Debye temperature: theory against experiment

skutterudite LaRu4P12
- calculated, DFT (r2SCAN): 580 K
- expt.: 603 K (from the low-temperature heat capacity, on a polycrystal)

beta-PdH
- calculated, DFT (r2SCAN): 315 K
- expt.: 220 K

filled skutterudite LaOs4Sb12
- calculated, hybrid DFT (HSE06): 299 K
- calculated, DFT-PBE: 271 K
- calculated, DFT (LDA): 284 K
- expt.: 270 K (single crystal, calorimetric, relaxation calorimetry)

zircon (ZrSiO4)
- calculated, DFT-PBEsol: 701.1 K
- calculated, DFT (r2SCAN): 720.5 K
- calculated, hybrid DFT (HSE06): 721.6 K
- expt.: 725 K (zircon, from elastic constants)
- expt.: 718 K (single crystal, from elastic constants, mean sound speed from measured single-crystal elastic constants)

Ba2OTe (P4/nmm)
- calculated, DFT-PBEsol: 183.4 K
- calculated, r2SCAN+rVV10: 191 K
- calculated, DFT (r2SCAN): 185.3 K
- expt.: 158 K (calorimetric, T^3 term of heat capacity)

1T-TiSe2
- calculated, r2SCAN+rVV10: 259 K
- expt.: 220 K (hexagonal layered, charge density wave state, ceramic, calorimetric, low-temperature heat capacity fit)

hexagonal La2O3 (P-3m1)
- calculated, hybrid DFT (HSE06): 330.1 K
- calculated, DFT-PBEsol: 337.9 K
- calculated, DFT (r2SCAN): 335 K
- expt.: 433 K

NbN (Fm-3m)
- calculated, hybrid DFT (HSE06): 630.1 K
- calculated, DFT (r2SCAN): 594.1 K
- calculated, DFT-PBE: 600.4 K
- expt.: 363 K (calorimetric, heat capacity)

A15 Nb3Ge
- calculated, PBE0: 256 K
- calculated, DFT (LDA): 370 K
- calculated, HSE06+D3: 386 K
- expt.: 304 K (A15, calorimetric, low-temperature specific heat)
- expt.: 302 K

YCoGa5 (P4/mmm)
- calculated, DFT (r2SCAN): 382 K
- expt.: 407 K (HoCoGa5-type tetragonal, calorimetric, low-temperature heat capacity)

L12 ZrRh3 (Pm-3m)
- calculated, DFT-PBE: 428 K
- calculated, DFT (LDA): 459 K
- calculated, DFT-PBEsol: 450 K
- expt.: 436 K (calorimetric)